formula; space group; case; functional; remark; result; experiment
orthorhombic WP; -; under uniaxial strain of +1.5% in the [010] direction; LAK; -; calculated E_g 0.00 eV; unstrained WP (Pnma): band gap = 0 eV (a metal, no gap)
MgNbMoO6; P42nm; -; r2SCAN+U; -; "average atomic basin volume of magnesium from Bader analysis 4.7 Å3; average atomic basin volume of niobium from Bader analysis 9.0 Å3; average atomic basin volume of molybdenum from Bader analysis 9.4 Å3; average atomic basin volume of oxygen from Bader analysis 13.0 Å3"; -
rhombohedral MgS; R3m; -; r2SCAN; -; cell volume per atom 22.7 Å3/atom; MgS (Fm-3m): volume = 17.61 Å³/atom (diffraction)
I4/mcm Mo2B(101) on I4/mcm W2B(101), fit 2; -; -; r2SCAN+rVV10; -; "ideal work of separation (W_sep) 7.48 J/m²; shortest interatomic distance across the interface 2.17 Å; work function of Mo2B minus that of W2B -0.341 eV"; -
orthorhombic TlVO3; Pbcm; -; r2SCAN; -; electron effective mass 6.20 mₑ; -
RbNd2CuS4; Cmcm; -; r2SCAN; -; total (electronic + ionic) dielectric constant 14.1; -
monoclinic Au4Ga2Bi3; C2/m; -; r2SCAN; -; 46 component of the elastic stiffness tensor in Voigt notation 6.1 GPa; -
trigonal Cs2PbMnBr6; P-3m1; -; r2SCAN+U+rVV10; -; enthalpy of formation -1.53 eV per atom; -
YBi2O4F; P4/mmm; -; r2SCAN + spin-orbit coupling; -; "σ_a/τ (undoped, 900 K) 0.00058 ×10¹⁸ per Ω m s; intrinsic electrical conductivity in the c direction divided by the relaxation time at 900 K 0.00063 ×10¹⁸ per Ω m s"; -
BaCuFeF7; C2; -; r2SCAN+U; -; "mean atoms-in-molecules (AIM) charge on Ba 1.78 e; mean atoms-in-molecules (AIM) charge on Cu 1.45 e; mean atoms-in-molecules (AIM) charge on Fe 2.13 e; mean atoms-in-molecules (AIM) charge on F -0.77 e"; -
CaWO4; I41/a; O vacancy; r2SCAN with HSE06 band edges; further charges may be stable; "zero-phonon line for electron capture in charge state +2 3.27 eV; relaxation energy for electron capture in charge state +2 1.64 eV; mean energy of the phonons coupled to electron capture by a center of charge +2 44 meV; lower-bound Huang-Rhys factor for capture of an electron by the defect with charge +2 37.4; classical energy barrier to non-radiative electron capture by the defect in charge state +2 0.41 eV; photoluminescence peak energy for radiative recombination of a conduction-band electron with the defect in charge state +2 1.63 eV"; -
cubic MnPd6Pt; Fm-3m; -; r2SCAN; -; bulk modulus 187 GPa; -
hexagonal K3BaI4; P6_3/mmc; -; r2SCAN+rVV10; -; magnetisation μ_0M 0.034 T; -
monoclinic Fe2Pt4Cu3; C2/m; -; r2SCAN; -; cell volume per atom 13.5 Å3/atom; -
barium tetragermanate-type BaSi4O9; P321; O self-interstitial (O_i), optimal growth conditions for forming the defect; r2SCAN with HSE06 band edges; -; formation energy with the Fermi level at midgap 3.18 eV; -
orthorhombic In2Sn4Bi; Cmmm; -; r2SCAN; -; DOS at the Fermi level (SOC included) 0.52 per eV per atom; -
hexagonal PtZn5; P-62m; -; r2SCAN; -; "optical dielectric constant (real part, 633 nm) -8.6; imaginary dielectric function ε_2(633 nm) 12"; -
trigonal Ca3ZnGe5O14; P321; -; r2SCAN; -; "refractive index n_⊥ for polarisation normal to c 1.831; n (E ∥ c) 1.834"; -
monoclinic Ce3BiGe4O16; C2; -; r2SCAN; -; enthalpy of formation -2.39 eV per atom; -
cubic Ba2ZrGeO6; Fm-3m; Ga on the Ge site (GaGe), 1/4 substitution; TM; doubtful; "total magnetic moment per cell 0.319 μB; highest spin moment of any atom 0.025 μB"; -
monoclinic Sb3SBr7; Cm; 121Sb Mössbauer spectrum; r2SCAN+rVV10; -; average Mössbauer isomer shift (IS) referenced to InSb -8.25 mm/s; -
monoclinic CaMg2Ga4; C2/c; -; r2SCAN; -; "Ca-site V_zz -0.60 ×10²¹ V/m²; Ca-site field-gradient asymmetry parameter 0.81; Ca NQCC (absolute value) 0.593 MHz; highest Ca NQR frequency 0.118 MHz; Mg-site V_zz 1.39 ×10²¹ V/m²; Mg-site field-gradient asymmetry parameter 0.16"; -
Mn2Pd3Ge; P-3m1; at 6 GPa; r2SCAN; -; bulk modulus 177 GPa; -
tetragonal CaRuRhP2; I-4m2; -; HSE06; -; lowest optical phonon frequency at Γ (imaginary shown as negative) 133.6 cm^-1; -
AlCl3; C2/m; electrons; r2SCAN + spin-orbit coupling; -; "thermoelectric power (TEP) at room temperature with doping of 1e+18 per cubic centimetre -564 μV/K; thermoelectric power (TEP) at room temperature with doping of 1e+19 per cubic centimetre -368 μV/K; thermoelectric power (TEP) at room temperature with doping of 1e+20 per cubic centimetre -185 μV/K; thermoelectric power (TEP) at room temperature with doping of 1e+21 per cubic centimetre -65 μV/K"; -
TiMnRhSi; F-43m; -; HSE06; -; "optical dielectric constant 19.4; refractive index n 4.40; birefringence magnitude 0.000; optical reflectivity at photon energies below E_g 0.397; electronic polarizability 10.3 Å³ per formula unit"; -
hexagonal LaRu2; P6_3/mmc; -; r2SCAN; -; "shear elastic modulus 15.9 GPa; Young's modulus E 46.0 GPa; Poisson ratio 0.45; D_calc 10 g/cc; K 148 GPa; universal anisotropy index A^U 1.4"; -
hexagonal Na3La9O3(BO3)8; P-62m; at a temperature of 300 K; r2SCAN; -; "phonon frequency at which cumulative κ_lat reaches 50% of the total 51 cm^-1; phonon frequency at which cumulative κ_lat reaches 90% of the total 152 cm^-1"; -
Ba2Ca2Sb2O; I4/mmm; at 600 K; r2SCAN+rVV10; -; "phononic part of the thermal conductivity 1.6 W/m-K; κ_L (isotopically pure) 1.6 W/m-K; κ_L at 100 nm grain size 1.2 W/m-K; lattice contribution to the thermal diffusivity 1.2 mm²/s; ρc_v 1.36 MJ/(m³ K); heat-capacity-weighted anharmonic linewidth-to-frequency ratio in percent 7.4"; -
tetragonal Ba2Pd4AuGe3; P-4m2; -; r2SCAN; -; "Ba-site V_zz 1.54 ×10²¹ V/m²; Ba-site field-gradient asymmetry parameter 0.75; Ba NQCC (absolute value) 8.78 MHz; highest Ba NQR frequency 4.78 MHz"; -
TiPN3; Amm2; at 600 K; r2SCAN; -; "median group velocity of heat-carrying phonons along the direction of highest thermal conductivity 4.8 km/s; median phonon lifetime (heat-carrying modes, κ_max direction) 0.99 ps"; -
tetragonal VRh2Al3; P4/mmm; -; r2SCAN; -; "unscreened Drude plasma energy 3.13 eV; smallest eigenvalue of the unscreened plasma frequency tensor 2.44 eV; lowest plasmon energy 19.41 eV; fraction of incident sunlight absorbed by an opaque specimen 48 %; light transmittance τ_v of a 10 nm layer 24 %; width of the photon-energy range with hyperbolic dispersion 0.00 eV"; -